DFT results

Within PBEsol, the (010) face of monoclinic Ag2Cr2SnS6 (C2/m) (10.7 Å film) is found to have a maximum spin magnetic moment on a single atom of 2.808 Bohr magnetons.
Within HSE06, the (100) surface of Cu2InFeSe4 (I-42m) (11.3 Å film) is found to have a maximum spin magnetic moment on a single atom of 3.813 Bohr magnetons.
Within r2SCAN, molybdenum substituting for yttrium in fergusonite YNbO4 (C2/c) (1 in 4) (remark: doubtful: differences from other cells or methods may come from unequal k-meshes, smearings or other settings) is found to have a maximum spin magnetic moment on a single atom of 1.899 Bohr magnetons.
monoclinic CoRh2Pd12 (C2/m) was studied in r2SCAN, where its maximum spin magnetic moment on a single atom equals 2.337 Bohr magnetons.
Gadolinium substituting for tantalum (site 2 of 2) in 4Hb-TaS2 (25% Gd) was studied in HSE06+D3(BJ), where its maximum spin magnetic moment on a single atom equals 7.004 Bohr magnetons.
trigonal SrRuTeO6 (P312) (-0.75% biaxial strain in the (0001) plane) was studied in HSE06, where its maximum spin magnetic moment on a single atom equals 1.331 Bohr magnetons, its energy relative to the unstrained structure equals 1.521 meV atom⁻¹ and its ⟨σ∥⟩ (tension positive) equals -2.329 GPa.
hexagonal MoClI3 (P63mc) was studied in HSE06+D3, where its maximum spin magnetic moment on a single atom equals 1.631 Bohr magnetons.
Within HSE06, FeMnO3 (P21/m) (at 12 GPa) is found to have a maximum spin magnetic moment on a single atom of 3.699 Bohr magnetons.
Within PBEsol, a neutral carbon monovacancy in orthorhombic KAgCO3 (Pcca) (24-atom cell) (remark: doubtful: two programs disagree under PBEsol) is found to have a maximum spin magnetic moment on a single atom of 0.905 Bohr magnetons.
orthorhombic CsKFeGeTe4 (I222) was studied in LDA, where its maximum spin magnetic moment on a single atom equals 2.978 Bohr magnetons.
The (010) face of orthorhombic TiVO4 (Imm2) (9.4 Å film) was studied in HSEsol, where its maximum spin magnetic moment on a single atom equals 0.936 Bohr magnetons.
Experimentally, LiMnO2 (Pmmn) has an ordered moment of 3.69 μB (for Mn, at 11 K, by neutron diffraction, on a powder). monoclinic LiMnO2 (C2/m) was studied in PBEsol+SOC (remark: not the ground state), where its maximum spin magnetic moment on a single atom equals 3.561 Bohr magnetons and its maximum absolute site-resolved orbital moment m_orb equals 0.003 Bohr magnetons.
rhombohedral MnZn2WO6 (R3) was studied in vdW-DF (remark: not the ground state), where its maximum spin magnetic moment on a single atom equals 4.411 Bohr magnetons.
orthorhombic MgV2O5 (Cmcm) (at 9 GPa) was studied in r2SCAN, where its maximum spin magnetic moment on a single atom equals 1.013 Bohr magnetons.
A (11-20)-oriented slab of BaMoF6 (about 11 Å thick (on the ordered crystal's own axes), with Cl for the outermost F) was studied in PBEsol, where its maximum spin magnetic moment on a single atom equals 1.368 Bohr magnetons.
rhombohedral Na2CrSnI6 (R3) was studied in HSE06, where its maximum spin magnetic moment on a single atom equals 3.822 Bohr magnetons.